Task: estimate the LDA result for Sb₂O₃ (space group #45).
Answer: average volume per atom 15.3 Å3/atom
Experimentally, Sb2O3 (Fd-3m) has a volume of 17.10 Å³/atom (diffraction).

Q: What does r²SCAN give for SrCaAuN (space group Cmcm)?
A: The average volume per atom is 21.7 Å3/atom.

Task: estimate the r²SCAN result for Na₂AcNpO₆ (space group #14).
Answer: average volume per atom 15.1 Å3/atom

Q: What does r²SCAN+U give for K₂CeGe₂O₆ (space group #12)?
A: The calculated band gap Eg is 1.76 eV.

Q: What does r²SCAN+rVV10 give for the 119Sn nuclear gamma resonance (NGR) spectrum of PaSnCl₆ (space group #148)?
A: The Sn Mössbauer isomer shift with respect to CaSnO₃ or SnO₂ is 4.35 mm/s, the quadrupole splitting (QS) at the Sn site is 0.01 mm/s, the EFG Vzz (Sn) is -0.101 ×10²¹ V/m² and the electric field gradient asymmetry η at the tin nucleus is 0.00.

Q: What does r²SCAN+rVV10 give for monoclinic HfZrO₄(001)/cubic Fe(110) (remark: this method missed its lab check)?
A: The out-of-plane high-frequency dielectric constant of the film is 4.79.

Task: estimate the HSE06 with spin–orbit coupling result for electrons as charge carriers in ScI₃ (space group #148).
Answer: thermopower at 900 K for a doping level of 1e+18 cm⁻³ -807 μV/K, thermopower at 900 K for a doping level of 1e+19 cm⁻³ -609 μV/K, thermopower at 900 K for a doping level of 1e+20 cm⁻³ -410 μV/K and thermopower at 900 K for a doping level of 1e+21 cm⁻³ -210 μV/K

Task: estimate the r²SCAN result for zincblende InP (space group #216).
Answer: lattice constant a 5.905 Å, crystallographic density Dx 4.703 g/cm³, mean NN distance 2.557 Å and minimum In–neighbor distance d_min 2.557 Å
Measurements on it find a = 5.9 Å (zincblende, 298 K) and a density of 4810 kg/m³ (zincblende, 298 K).

Task: estimate the r²SCAN+rVV10 result for Ba₂PtGaN (space group #11).
Answer: average volume per atom 23.5 Å3/atom

Q: What does r²SCAN+U give for CrSnF₄ (space group #15)?
A: The average vibrational frequency of the chromium atoms is 234 cm⁻¹, the average vibrational frequency of the tin atoms is 117 cm⁻¹ and the average vibrational frequency of the fluorine atoms is 263 cm⁻¹.

Q: What does PBEsol give for In2O3 (space group Pbcn) (+3% biaxial strain in the (001) plane) (remark: doubtful)?
A: The static dielectric constant κ is 16.8.

Q: What does r²SCAN+rVV10 give for TaNb₂S₆ (space group #12)?
A: The energy width ΔE of the hyperbolic window is 0.36 eV and the interband ε2 averaged over 800–2500 nm is 14.

Task: estimate the N12 result for Ta₃Nb₃Te₂ (space group #148) (2 + 2 superlattice).
Answer: average volume per atom 17.8 Å3/atom

Q: What does optB88-vdW give for rhombohedral Al₄C₃ (-3% uniaxial strain along [1-100])?
A: The average volume per atom is 11.4 Å3/atom.
When unstrained Al4C3 (R-3m) is measured, the volume is 11.42 Å³/atom (diffraction).

Q: What does LDA give for LiNbIrIn (space group F-43m)?
A: The average volume per atom is 15.2 Å3/atom.

Task: estimate the revPBE+D3 result for tetragonal FeTe (space group P4/nmm).
Answer: average volume per atom 19.8 Å3/atom
In the lab, FeTe (P63/mmc) shows a volume of 17.67 Å³/atom (diffraction).

Q: What does r²SCAN give for a hole trapped by its own lattice distortion in Li₄GeO₄ (space group #63)?
A: The self-trapping energy is 0.81 eV, the Et − Ev is 2.10 eV, the lattice deformation energy is 1.29 eV and the hopping barrier is 0.08 eV.

Task: estimate the r²SCAN result for KNaTeO₃·3H₂O (space group #159).
Answer: high-frequency dielectric constant ε∞ 2.62, vibrational part of the static dielectric constant 3.09, refractive index 1.62, optical anisotropy Δn 0.041, reflectance in the transparent region below the gap 0.056 and electronic contribution to the polarizability 13.6 Å³ per formula unit

Q: What does LAK give for Zr₄WCr (space group #123)?
A: The net spin moment is 0.32 μB/atom.

Q: What does r²SCAN+rVV10 give for TlAgInCl₆ (space group #5)?
A: The E_form is -1.10 eV atom⁻¹.

Task: estimate the r²SCAN result for huntite-type YGa₃(BO₃)₄.
Answer: electron Fröhlich coupling constant 3.07, polaronic binding energy of a conduction electron 172 meV, conduction-band polaron mass 1.1 mₑ and mean LO phonon frequency ωLO 54 meV

Q: What does r²SCAN+rVV10 give for C₁₁H₈BrNO₃ (space group #2)?
A: The energy above the ground-state hull is 356 meV per atom, the E_coh is 5.08 eV atom⁻¹ and the crystallographic density Dx is 1.84 g/cm³.

Task: estimate the r²SCAN result for La₃Te₂S (space group #164) (at 4 GPa).
Answer: DOS near EF (about ±0.2 eV) 0.631 states/eV per atom, in-plane Drude plasma frequency 3.765 eV, ρ0λ averaged over transport directions 17.34 10⁻¹⁶ Ω m², resistivity–mean free path product in the basal plane 18.87 10⁻¹⁶ Ω m² and ρ0 × λ (∥ c) 14.93 10⁻¹⁶ Ω m²

Q: What does r²SCAN give for Ca₄Au₅Si₂ (space group #10)?
A: The EFG Vzz (Si) is -1.12 ×10²¹ V/m².